Calculated properties

Formula; Symmetry; Case; lab value; Functional; Remark; Result
In5Bi3S12; C2/m, No. 12; F(S) center, 4i site at (0.19, 0, 0.35); -; r²SCAN with HSE06 band edges; -; "(1+/0) defect level above the top of the valence band 2.09 eV; (1+/0) defect level below the bottom of the conduction band 0.01 eV"
L12 Au3Ni; -; -; -; HSE06; -; lowest zone-centre optic mode frequency (negative when imaginary) 88.55 1/cm
LiCdSb; P63mc; -; -; r2SCAN; -; "D_calc 5.43 g cm⁻³; energy above the lowest-energy combination of other phases 48 meV atom⁻¹; E_coh 2.16 eV per atom"
SnMgCaO4; Imma, No. 74; 300 K; -; r2SCAN; -; "κ_L along a 6.5 W/m·K; lattice thermal conductivity κ_l in the b direction 11 W/m·K; κ_ph ∥ c 6.5 W/m·K"
AlSb0.25P0.75/Ga0.875Al0.125As interface, strained to GaAs (001); -; -; -; HSE06+SOC; -; "barrier height for electrons going from AlSb0.25P0.75 to Ga0.875Al0.125As 0.222 eV; barrier height for holes going from AlSb0.25P0.75 to Ga0.875Al0.125As -0.287 eV; calculated E_g(AlSb0.25P0.75) 1.504 eV; calculated E_g(Ga0.875Al0.125As) 1.439 eV"
amorphous Si37Ge27Te36; -; -; -; r²SCAN+rVV10; "a learned potential made the glass; this method failed its lab check; its conductivities tend to be low"; Allen–Feldman thermal conductivity κ_AF at T = 600 K 0.175 W/m·K
CoSi; Immm, No. 71; -; -; PBEsol+DMFT; -; "maximum long-time d-shell magnetic moment in the paramagnetic phase 0.142 μ_B; max. instantaneous d moment 1.327 μ_B; quasiparticle mass enhancement 1.317"
Mg2HfTiN4; P2/m; Zr substituting for Hf, 1 in 4; -; DD-r²SCANH; -; "calculated maximum bandgap in the neighbourhood of the Fermi energy 1.538 eV; calculated energy of the lowest unoccupied state relative to the highest occupied state 1.538 eV"
Ba3Sn2P4; P21/c; Sn vacancy, site 4e at 0.35 0.62 0.41; -; r²SCAN+rVV10 with HSE06 band edges; further charges may be stable; "zero-phonon line energy E_ZPL for capture of a hole by the defect with charge 0 0.79 eV; relaxation energy for hole capture in charge state 0 0.32 eV; average phonon energy ⟨ħω⟩ for hole trapping at a defect of charge 0 24 meV; lower-bound estimate of the Huang–Rhys parameter S for hole trapping in charge state 0 13.5; classical energy barrier for hole capture by multiphonon emission at charge 0 0.17 eV; peak photon energy emitted if hole capture by the 0 charge state is radiative 0.46 eV"
m-ZrO2; -; Sr(Zr)–Y(Zr); -; HSE06; -; complex binding energy (Sr(Zr)′′ + Y(Zr)′ ⇌ (Sr(Zr)–Y(Zr))′′′, isolated defects minus complex) -0.29 eV
Y3Ni13B2; P6/mmm; -; -; r2SCAN; -; "4d-projected local density of states at the Fermi level per eV per yttrium atom 0.27; 3d-projected local density of states at the Fermi level per eV per nickel atom 0.52; 2p-projected local density of states at the Fermi level per eV per boron atom 0.18"
CaBaLi2P2; P-3m1, No. 164; V(Ca)^× center, supercell size: 54 atoms; -; HSE06; -; "calculated maximum bandgap in the neighbourhood of the Fermi energy 1.460 eV; calculated energy of the lowest unoccupied state relative to the highest occupied state 0.000 eV"
AlGa3InSb5; Cm, No. 8; (010) face, 4.4 Å slab; -; HISS+SOC; -; VBM depth below vacuum 5.47 eV
Co2Si-type Fe2P; -; -; "density 6.86 g/cm³ (allabogdanite); Fe2P (P-62m): bulk modulus 165 GPa (powder)"; r2SCAN; -; "rigidity modulus 105 GPa; Young's modulus 271 GPa; Poisson's ratio 0.29; D_calc 7.12 g cm⁻³; hydrostatic bulk modulus 209 GPa; universal anisotropic index 0.09"
C4H13NO6P2Zn; P-1, No. 2; -; -; r²SCAN+SOC; -; "magnitude of the valence-band spin splitting 0.00 meV; linear-in-k valence-band spin-splitting parameter 0.00 eV Å; conduction-band spin splitting 0.00 meV; CB spin-splitting coefficient α 0.00 eV Å"
AuCeCsS3; P21/m, No. 11; -; -; r²SCAN+rVV10; -; "EFG V_zz (Cs) -7.41 ×10²¹ V/m²; electric field gradient asymmetry η at the cesium nucleus 0.52; absolute value of the nuclear quadrupole coupling constant of cesium 0.615 MHz; frequency of the uppermost Cs NQR line 0.128 MHz"
Al4Ir5W; P4/mmm, No. 123; -; -; MACE-MPA-0 (machine-learned potential); -; atomic volume 13.9 Å³/atom
PuPbRb2Se4; P2/m, No. 10; -; -; r²SCAN+rVV10; -; calculated smallest direct gap 0.46 eV
SrCaMgF6; P-31c; -; -; r2SCAN; -; "high-frequency relative permittivity 1.99; lattice contribution to the static dielectric constant 5.94; refractive index n 1.41; optical birefringence 0.020; sub-gap reflectivity R 0.029; electronic polarizability 8.11 Å³ per formula unit"
AlNiY2O6; P21/c, No. 14; (010) face, terminated by O over O and Y, from the bulk band edges; -; HSE06; -; VBM depth below vacuum 7.17 eV
SnCuF6; C2/c, No. 15; 119Sn Mössbauer resonance; -; r2SCAN; -; "δ(Sn) relative to CaSnO3 or SnO2 -0.28 mm/s; quadrupole splitting (QS) at the Sn site -0.64 mm/s; EFG V_zz (Sn) 7.60 ×10²¹ V/m²; electric field gradient asymmetry η at the tin nucleus 0.35"
Cu2Ta; P63/mmc, No. 194; -; -; r²SCAN+SOC; -; atomic volume 13.8 Å³/atom
In2Sc3N5; P-3m1, No. 164; -; -; r2SCAN; -; atomic volume 11.9 Å³/atom
monoclinic GeS2 (001) with a rhombohedral Bi (0001) overlayer; -; -; -; r²SCAN+rVV10; this method failed a lab check: work of separation; ideal work of separation (W_sep) 0.22 J m⁻²